Benchmark for CrSi2 (P6422)

Entropy at 300 K: calculated: PET-OMAD-S (machine-learned potential) 53.79 J/(K mol CrSi2); PBEsol 52.14 J/(K mol CrSi2) | expt.: 58.6 J/(mol K) (standard entropy, 298 K); 13.96 cal/(mol K) (standard entropy, 298 K)
C11: calculated: PET-OMAD-S (machine-learned potential) 402.4 GPa; r2SCAN 455.4 GPa; r2SCAN+rVV10 461.5 GPa; MACE-MPA-0 (machine-learned potential) 365 GPa; PBE 403.3 GPa; PBEsol 434.3 GPa; PW91 380.9 GPa; PET-OMat-S (machine-learned potential) 388.3 GPa | expt.: 372.2 GPa (single crystal)
Shear modulus: calculated: PBE 157 GPa; r2SCAN+rVV10 178.8 GPa; r2SCAN 176.8 GPa; PET-OMat-S (machine-learned potential) 137.5 GPa; PET-OMAD-S (machine-learned potential) 142 GPa; MACE-MPA-0 (machine-learned potential) 138.7 GPa; PBEsol 167.2 GPa; PW91 148.8 GPa | expt.: 147 GPa
C12: calculated: PBEsol 73.63 GPa; MACE-MPA-0 (machine-learned potential) 84.41 GPa; PET-OMAD-S (machine-learned potential) 69.93 GPa; PET-OMat-S (machine-learned potential) 79.33 GPa; PW91 62.84 GPa; r2SCAN+rVV10 75.98 GPa; r2SCAN 75 GPa; PBE 65.98 GPa | expt.: 45.3 GPa (single crystal)
Poisson's ratio: calculated: PW91 0.182; PET-OMat-S (machine-learned potential) 0.218; PET-OMAD-S (machine-learned potential) 0.215; r2SCAN+rVV10 0.183; PBEsol 0.187; MACE-MPA-0 (machine-learned potential) 0.225; r2SCAN 0.183; PBE 0.184 | expt.: 0.16 (single crystal)
Debye temperature: calculated: r2SCAN+rVV10 852.5 K; PW91 782.7 K; MACE-MPA-0 (machine-learned potential) 757.8 K; r2SCAN 848 K; PBE 802.5 K; PET-OMAD-S (machine-learned potential) 762.7 K; PET-OMat-S (machine-learned potential) 753.8 K; PBEsol 825.1 K | expt.: 793 K (single crystal, from elastic constants, from the single-crystal elastic constants of Nakamura)